{"compound": "tin monosulfide", "space_group": "#62", "method": "r2SCAN+rVV10", "lattice thermal conductivity κa at 300 K from r2SCAN BTE calculations [W/mK]": 1.43, "lattice thermal conductivity along the b axis at 300 K (BTE, r2SCAN) [W/mK]": 4.19, "κL,c(300 K) from DFT (r2SCAN) + phonon BTE [W/mK]": 1.78, "phonon mean free path at 50% cumulative lattice thermal conductivity at 300 K (BTE, r2SCAN) [nm]": 12.5, "lattice contribution to the thermal conductivity at 300 K (directional average, single isotope per element, r2SCAN + BTE) [W/mK]": 2.52, "four-phonon scattering rate of heat-carrying phonons normalized to their total rate at 300 K (Boltzmann equation, r2SCAN functional) [%]": 10.4, "observed": "thermal conductivity 2.42 W/(m K) (single crystal, 300 K, light flash and DSC), thermal conductivity 1.918 W/(m K) (polycrystal, 99% dense, 323 K, total conductivity from thermal diffusivity)"}
{"compound": "MgZn₂Te₃", "space_group": "#9", "method": "r2SCAN+rVV10", "lattice thermal conductivity κa at 300 K from r2SCAN BTE calculations [W/mK]": 12.16, "lattice thermal conductivity along the b axis at 300 K (BTE, r2SCAN) [W/mK]": 11.14, "κL,c(300 K) from DFT (r2SCAN) + phonon BTE [W/mK]": 12.08, "phonon mean free path at 50% cumulative lattice thermal conductivity at 300 K (BTE, r2SCAN) [nm]": 355.8, "lattice contribution to the thermal conductivity at 300 K (directional average, single isotope per element, r2SCAN + BTE) [W/mK]": 11.99, "four-phonon scattering rate of heat-carrying phonons normalized to their total rate at 300 K (Boltzmann equation, r2SCAN functional) [%]": 21.5}